Simulation summary

As4Ba3Cu2 (space group No. 12)
functional: r2SCAN+rVV10
permittivity at 633 nm (ε1): 9.5
permittivity at 633 nm (ε2): 12

CaCe2K3S6 (space group No. 12)
functional: r2SCAN+rVV10
nearest neighbours (Ce–S): 2.79 Å
nearest neighbours (Ca–S): 2.86 Å
nearest neighbours (K–S): 3.16 Å

Li3Te6U2Y (space group No. 12)
functional: r2SCAN+rVV10
volume: 29.4 Å³ per atom

Cs2WO4 (space group C2/m)
functional: r2SCAN+rVV10
density: 5.43 g/cm³
energy above competing phases: -114 meV/atom
cohesive energy: 5.45 eV/atom

Cl6K2PbV (space group No. 2)
functional: r2SCAN+U+rVV10
electrons per atom (filled shells, K 3p): 6.0
band centre from the valence band top (filled shells, K 3p): -13.49 eV
electrons per atom (filled shells, Pb 6s): 2.0
band centre from the valence band top (filled shells, Pb 6s): -7.34 eV
electrons per atom (filled shells, Pb 6p): 1.3
electrons per atom (filled shells, V 3d): 3.6

VRuIr (space group Cmcm)
functional: r2SCAN
field gradient Vzz (V): 1.35 ×10²¹ V/m²
field gradient's asymmetry (V): 0.78
quadrupole coupling size (V): 1.70 MHz
highest NQR line (V): 0.341 MHz
field gradient Vzz (Ru): 1.93 ×10²¹ V/m²

GaPt9V2 (space group No. 123)
functional: r2SCAN
sizes of spin moments (with spin-orbit coupling, V): 1.44 μB

ClI2InPb (space group No. 63)
functional: r2SCAN+rVV10
hole mass (along a): 0.57 m_e
hole mass (along c): 1.1 m_e
hole mass (along b): 3.4 m_e

B4Mn2Ta (space group No. 71)
functional: r2SCAN
highest mode slope: 3.6 cm-1/GPa
highest mode Gruneisen parameter: 1.18
least Gruneisen parameter of modes from 50 cm-1: 0.74
bulk modulus: 262 GPa

CrI4Mn (space group No. 12)
functional: r2SCAN+U+rVV10
energy above hull: 16 meV/atom
density: 5.09 g/cm³
formation energy with spin-orbit coupling: -0.675 eV/atom

As2Ce3N2 (space group No. 12)
functional: r2SCAN + spin-orbit coupling
valence spin splitting: 0.00 meV
valence spin splitting coefficient α: 0.00 eV Å
conduction spin splitting: 0.00 meV
conduction spin splitting coefficient α: 0.00 eV Å

Ti3SiN (space group Cmcm)
functional: r2SCAN
states at the Fermi level: 0.46 per eV per atom

a-As45Te32Se23
functional: r2SCAN with HSE06's shift
remark: a learned potential made the glass
refractive index at 1550 nm: 3.672

CuMn2NbO6 (space group No. 146)
functional: HSE06
elastic Debye temperature: 432.1 K

spinel zinc chromite
functional: PBEsol
energy of formation: -1.90 eV per atom
expt.: formation enthalpy = -1539 kJ/mol (third-law analysis of published high-temperature equilibria)

B2BiKO6 (space group No. 148)
functional: r2SCAN+D3(BJ)
remark: doubtful
hole mass (harmonic mean over directions): 4.058 m_e

Al2Hf (space group No. 141)
functional: r2SCAN
calculated band gap with spin-orbit coupling: 0.00 eV

amorphous C at 3.464 g/cm³
functional: r2SCAN+rVV10
remark: a learned potential made the glass; the glass is under strong stress
harmonic heat capacity (100 K): 0.0288 J/(g K)
harmonic heat capacity (150 K): 0.105 J/(g K)
harmonic heat capacity (200 K): 0.230 J/(g K)
harmonic heat capacity (250 K): 0.388 J/(g K)
harmonic heat capacity (300 K): 0.558 J/(g K)
harmonic heat capacity (400 K): 0.884 J/(g K)

Ta3TiW4 (space group P4/mmm)
functional: optB88-vdW
density of states within about 0.2 eV of the Fermi level: 0.978 states/eV per atom

Ag8SnZn2 (space group No. 12)
functional: r2SCAN
resistivity times mean free path along worst axis: 14.3 ×10⁻¹⁶ Ω m²

CeMgNi4 (space group No. 216), Ce_Mg–Mg_Ce double antisite, charge: 0
functional: r2SCAN
energy to exchange two nearby atoms: 1.02 eV

YNi2Zn4 (space group P42/mnm)
functional: r2SCAN
remark: metallic, and in good metals electrons carry most of the heat
bulk over shear modulus: 2.95
longitudinal sound speed: 4.71 km/s
transverse sound speed: 2.28 km/s
mean sound speed: 2.56 km/s
Debye temperature: 309 K
minimum lattice thermal conductivity: 0.85 W/(m K)

Ba3In2P4 (space group C2/c)
functional: r2SCAN+rVV10 shifted to the HSE06 gap
refractive index at long wavelengths: 2.92
electronic permittivity: 8.52
refractive index at 589 nm: 3.57
birefringence at long wavelengths: 0.194
birefringence at 589 nm: 0.487
onset of direct absorption at 1 per μm: 2.09 eV

Y6Co2Ge (space group Immm)
functional: r2SCAN
states at the Fermi level: 0.68 per eV per atom

Se5Zr (space group No. 63)
functional: optB86b-vdW
volume: 26.2 Å³ per atom

Ga3IrSn2Y3 (space group No. 189)
functional: r2SCAN
electrons per atom (filled shells, Ga 4p): 2.2
band centre from the Fermi level (filled shells, Ga 4p): -3.81 eV
electrons per atom (filled shells, Sn 5s): 1.2
band centre from the Fermi level (filled shells, Sn 5s): -8.16 eV
electrons per atom (filled shells, Sn 5p): 2.9
band centre from the Fermi level (filled shells, Sn 5p): -2.93 eV

BiCuS2 (space group Pnma), Bi vacancy
functional: r2SCAN+rVV10 with HSE06 band edges
remark: further charges may be stable
transition level above valence band (+1/-3): 0.49 eV
transition level below conduction band (+1/-3): 0.80 eV

CaO6SbTa (space group No. 163)
functional: r2SCAN
strongest infrared line: 465 cm-1
strongest infrared line's intensity: 3102 km/mol
total infrared intensity: 7748 km/mol
highest polar longitudinal frequency: 715 cm-1

P63/mmc BN(0001) on Cmcm DyCl3(010)
functional: r2SCAN+rVV10 with HSE06 band edges
remark: 4f levels left out
valence offset (film less substrate): 1.83 eV
conduction offset (film less substrate): 2.56 eV

TaON (space group C2/m), interstitial Cd
functional: r2SCAN, against HSE06's band edges
defect's deepest level, from the nearer band edge: 0.51 eV

IrRuSn2Sr (space group No. 129)
functional: r2SCAN
states at the Fermi level per eV per atom of its element (Sr 4d): 0.32
states at the Fermi level per eV per atom of its element (Ru 4d): 1.08
states at the Fermi level per eV per atom of its element (Ir 5d): 0.63
states at the Fermi level per eV per atom of its element (Sn 5s): 0.052
states at the Fermi level per eV per atom of its element (Sn 5p): 0.39

AlCHo3 (space group No. 221)
functional: HSE06
undoped conductivity over relaxation time (300 K): 18 ×10¹⁸ per Ω m s
undoped conductivity over relaxation time (600 K): 21 ×10¹⁸ per Ω m s
undoped conductivity over relaxation time (900 K): 25 ×10¹⁸ per Ω m s